Calculated properties

| Compound | Space group | Functional | Remark | Electron effective mass [m_e] | measured |
|---|---|---|---|---|---|
| Ba2AlO3Br | P4/nmm | r²SCAN+D3(BJ) | - | 0.67 | - |
| Au3PTe2S2 | Pc | PBEsol | - | 0.53 | - |
| LiCu2UCl8 | P-1 | r²SCAN+U | - | 6.80 | - |
| KNaLiSb | R3m | PBEsol | doubtful: the gap is so narrow that the bands may be inverted | 0.09 | - |
| Fe5O7 | Cm | r²SCAN+U | - | 2.60 | - |
| Ba4TeSe3 | I4/mmm | r²SCAN+rVV10 | - | 0.41 | - |
| silver sulphide | P4/nmm | r²SCAN+rVV10 | - | 0.19 | Ag2S (P21/c): electron mass 0.45 m_e |
| AgSb3O6 | P2/m | r2SCAN | - | 0.68 | - |